We ran r2SCAN+U on cobalt(III) phosphate (CoPO$_4$) in Cmcm and found that its bulk modulus B is 103 GPa.

We ran r2SCAN on the gold titanium nitride Au$_2$Ti$_5$N$_4$ in R$\bar{3}$m and found that its volumetric mass density is 8.94 g cm⁻³, its energy above the convex hull of competing phases is 34 meV per atom, its cohesive energy per atom is 6.01 eV atom⁻¹ and its electronic DOS g(E$_F$) is 0.62 per eV per atom.

When Cu2ZnGa in Pmmn is calculated with r2SCAN, the elastic modulus c$_{44}$ is 56.5 GPa, the elastic modulus c$_{55}$ is 51.1 GPa and the elastic modulus c$_{66}$ is 72.7 GPa.

We ran LDA on Mg4IrCu3 in P4/mmm and found that its volume per atom is 14.2 A^3/atom.

We ran HSE06 on a configurationally random alloy of Hf$_x$W$_{1-x}$Se$_2$ (x = 0.762) in P$\bar{3}$m1 and found that its calculated E$_g$ is 0.46 eV.

When Al2O3 in Cmc21 (+1% biaxial strain in the (001) plane) is calculated with r2SCAN (remark: without LO-TO splitting), the maximum zone-center phonon frequency (no LO-TO splitting) is 1048 cm⁻¹. When unstrained Al2O3 (corundum, R-3c) is measured, the highest zone-centre phonon is 751 cm⁻¹ (ceramic, Raman backscattering).

When Mg3ZnTe4 in P-43m is calculated with r2SCAN+rVV10 (remark: without LO-TO splitting), the maximum zone-center phonon frequency (no LO-TO splitting) is 279 cm⁻¹.

When SrCa$_5$P$_3$At$_3$ in Cm (external pressure of 6 GPa) is calculated with PET-MAD-S 1.6 (machine-learned potential), the volume per atom is 27.8 A^3/atom.

When SrCaHfSnO$_6$ in F$\bar{4}$3m is calculated with r2SCAN, the avg. Bader charge (Sr) is 1.64 e, the avg. Bader charge (Ca) is 1.66 e, the avg. Bader charge (Hf) is 2.69 e, the avg. Bader charge (Sn) is 2.62 e and the avg. Bader charge (O) is -1.44 e.

We ran r2SCAN+rVV10 with HSE06 band edges on SrY$_2$O$_4$(100) deposited on Si(111), coincidence cell 2 and found that its barrier height for holes going from SrY$_2$O$_4$ to Si is -2.44 eV and its barrier height for electrons going from Si to SrY$_2$O$_4$ is 1.75 eV.

When ZrMn$_2$Zn$_3$ intermetallic in P4/mmm is calculated with r2SCAN (remark: not the ground state), the calculated E$_g$ is 0.00 eV.

We ran r2SCAN on Sn-119 Mossbauer data on SrIrGaSn intermetallic in R3m and found that its Sn Mössbauer shift δ (w.r.t. CaSnO$_3$ or SnO$_2$) is 1.86 mm/s, its quadrupole splitting (QS) at the Sn site is -0.28 mm/s, its V$_{zz}$ at the Sn nucleus is 3.34 ×10²¹ V/m² and its EFG asymmetry parameter η at the Sn site is 0.00.